Calculated properties

SrSn4Te5 (space group Immm), (103) surface, ending in SnTe over SnTe and SrTe, from the bulk band edges by HSE06 hybrid DFT -> surface electron affinity (EA) 3.41 eV
BiSbTe2Se, two-dimensional crystal by r2SCAN meta-GGA -> electron affinity (EA) 4.61 eV
MgCdSn2As4 (space group I-4), (001) surface plane, top layer a half layer of As, then MgSn, from the bulk band edges by r²SCAN+rVV10 -> surface electron affinity (EA) 4.71 eV
SrCaMo2O8 (space group I-4m2), (110) surface, ending in 2 O over SrMo, from the bulk band edges by HSE06 hybrid DFT -> surface electron affinity (EA) 3.22 eV
KSn2Cl5 (space group I4/mcm), (102) surface plane, top layer Sn, then Cl, from the bulk band edges by HSE06 hybrid DFT -> surface electron affinity (EA) 2.87 eV
1T-ZrSe2 (space group P-3m1), (0001) surface, ending in Se over Zr, from the bulk band edges by r²SCAN+rVV10 -> surface electron affinity (EA) 5.30 eV [lab value: ZrSe2 (P-3m1): surface electron affinity = 5.02 eV ((001) face, photoemission threshold minus known band gap)]
palmierite-type tristrontium phosphate, (10-11) surface plane, top layer a half layer of Sr, then Sr and O, from the bulk band edges by HSE06 hybrid DFT -> surface electron affinity (EA) -1.88 eV
Pb2CdS3 (space group Imm2), (100) surface, 10.6 Å film by SCAN+rVV10 -> surface electron affinity (EA) 4.20 eV
CrTaF6 (space group I4/mmm), (112) surface plane, top layer a half layer of F, then F, from the bulk band edges by HSE06 hybrid DFT -> surface electron affinity (EA) 2.40 eV
SnVO(PO4) (space group P-1), (001) surface plane, top layer a half layer of SnO, then SnO, from the bulk band edges by HSE06 hybrid DFT -> surface electron affinity (EA) 2.71 eV
lanthanum polyphosphate (space group C222_1), (110) surface plane, top layer LaO, then 2 O, from the bulk band edges by r2SCAN meta-GGA -> surface electron affinity (EA) 1.35 eV
calcite CaCO3 (space group R-3c), (10-11) surface, ending in half a plane of CaO2 over CO, from the bulk band edges by r2SCAN meta-GGA -> surface electron affinity (EA) 0.54 eV
hexagonal barium dihydride, (10-10) surface plane, top layer a half layer of H, then BaH, from the bulk band edges by HSE06 hybrid DFT -> surface electron affinity (EA) 1.66 eV
BaVN2 (space group Cmce), (021) surface, ending in VN2 over BaV, from the bulk band edges by r2SCAN meta-GGA -> surface electron affinity (EA) 2.63 eV
Sr2Pt(OH)8 (space group P2_1/c), (100) surface plane, top layer H, then O, H and O, from the bulk band edges by HSE06 hybrid DFT -> surface electron affinity (EA) 1.63 eV
AgMg2AlTe4 (space group I-42m), (110) surface plane, top layer AgAlTe2, then Te, from the bulk band edges by HSE06 hybrid DFT -> surface electron affinity (EA) 3.37 eV